First-principles data

- Li2SrSiO4 [I-42m]: PBE density 3.51 g/cm³, energy relative to the most stable decomposition products 10 meV per atom, atomization energy per atom 5.40 eV/atom
- (11-20)-oriented AlZnSrSi2 surface [P3m1], slab thickness = 4.2 Å: PBE+D4 electronic density of states near the Fermi level (within about 0.2 eV) 1.016 states/eV per atom
- InGe2SbTe5 [P3m1]: r²SCAN+rVV10 magnetic moment 0.00 μB/atom
- Hg2BaAs2 [I4/mmm]: r2SCAN enthalpy of formation -0.47 eV/atom
- Ga8Pt3Np3 [Immm]: r2SCAN density 11.87 g/cm³, atomization energy per atom 4.45 eV/atom, N(E_F) 0.365 per eV per atom
- AuNa3S2 [R-3c]: DD-r²SCANH with spin-orbit coupling excess of the smallest direct bandgap over the fundamental bandgap at the DD-r2SCANH level 0.37 eV
- Na2CoSiO4 (sodium cobalt silicate) [Pc]: r2SCAN calculated band gap 2.15 eV
- Bi2Tl2Te3Se [Cm]: PBE volume 34.7 Å^3/atom
- ZnCN2 (zinc cyanamide) [R-3m]: r2SCAN enthalpy of formation -0.10 eV/atom
- MgI2O7 [C2]: HSE06 calculated smallest direct gap 2.64 eV
- bcc sodium: r2SCAN e-ph coupling constant 0.162, electronic mean free path ℓ at room temperature 47.66 nm [experiment: electron–phonon coupling constant = 0.16 (recommended thermodynamic lambda)]
- TiSiN [I41md]: PBEsol density 4.516 g/cm³, mean nearest-neighbour distance 1.947 Å, a-axis lattice constant 4.164 Å, c-axis lattice parameter 7.631 Å, mean distance d_avg of the 3 nearest atoms from the Si site 2.014 Å
- Sn2CuAu [P-3m1]: PBE volume 21.5 Å^3/atom
- CdSrNa2Sb2 [Pmc21]: HSE06 calculated smallest direct gap 0.77 eV
- SrIF (strontium fluoroiodide) [P4/nmm]: HSEsol enthalpy of formation -3.05 eV/atom
- alpha-hafnium nitride chloride: HSE06 calculated smallest direct gap 3.28 eV [experiment: HfNCl (R-3m): smallest direct gap = 4.0 eV (powder, optical spectroscopy)]
- cubic potassium bromoplatinate [Fm-3m]: G0W0 with spin-orbit coupling calculated band gap 3.00 eV
- Nb4Cr2O13 [C2/m]: r²SCAN+U (remark: the magnetic order is undecided) maximum local magnetic moment 2.40 Bohr magnetons, spontaneous magnetization 0.24 T, E(lowest non-FM order) − E(FM) 0.0 meV per magnetic atom
- WSSe, sheet, 2L, parallel, top-layer S over bottom-layer W: PBE (remark: doubtful) CBM depth below vacuum 3.22 eV
- WCSi [I4mm]: PBEsol enthalpy of formation 0.40 eV/atom
- K5Na3O4 [I-42m]: HSE06 magnetic moment 0.00 μB/atom
- elpasolite GaNaRb2F6: r2SCAN calculated smallest direct gap 7.27 eV
- V2KBr6 [R3]: r²SCAN+U density 3.91 g/cm³
- (010)-oriented Al3InN4 surface [Cm], slab thickness = 6.4 Å: PET-OMAD-S (machine-learned potential) surface energy 1.88 J/m²